Within rVV10, AuS₂Br (C222₁, orthorhombic) is found to have an electron effective mass of 0.37 m_0. Within r²SCAN, ScNi₂Zn₃ (P6/mmm, hexagonal) is found to have an incompressibility of 129 GPa. Mo₂BC (molybdenum borocarbide) (Cmcm, orthorhombic) was studied in r²SCAN, where its Tc (μ* = 0.10) equals 11 K and its Tc (μ* = 0.16) equals 7.3 K. Within r2SCAN+rVV10, Y₆CTe₃Se₂ (C2/m, monoclinic) is found to have an incompressibility of 77 GPa. defect stannite ZnIn2Se4 (I-42m) was studied in HSE, where its clamped-ion dielectric permittivity ε(∞) equals 6.55, its optical index n equals 2.56, its birefringence magnitude equals 0.012, its normal-incidence reflectance below the band gap equals 0.192 and its electronic polarizability equals 29.2 Å³ per formula unit. Experiment gives ZnIn2Se4 (I-4) an electronic permittivity of 6.84 (film, nanostructure, transmittance and reflectance). Within GGA-PBEsol, Ba₂CuWO₆ (I4/mmm, tetragonal) (remark: doubtful: the moment doesn't fit the electron count, so bands are partly filled on this k-mesh) is found to have an average DOS within approximately ±0.4 eV of the Fermi level of 0.152 states/eV per atom, a spin polarisation in the vicinity of the Fermi level of -21.89 % and a largest local spin magnetic moment μ_spin of 0.580 μ_B. Within r²SCAN, In15Bi (P-6m2) is found to have a width of the hyperbolic region of 0.00 eV and an interband ε2 averaged over 800–2500 nm of 83. Within r2SCAN+rVV10, Tl₃NdSm₂S₆ (C2/m, monoclinic) is found to have an electron effective mass of 0.87 m_0.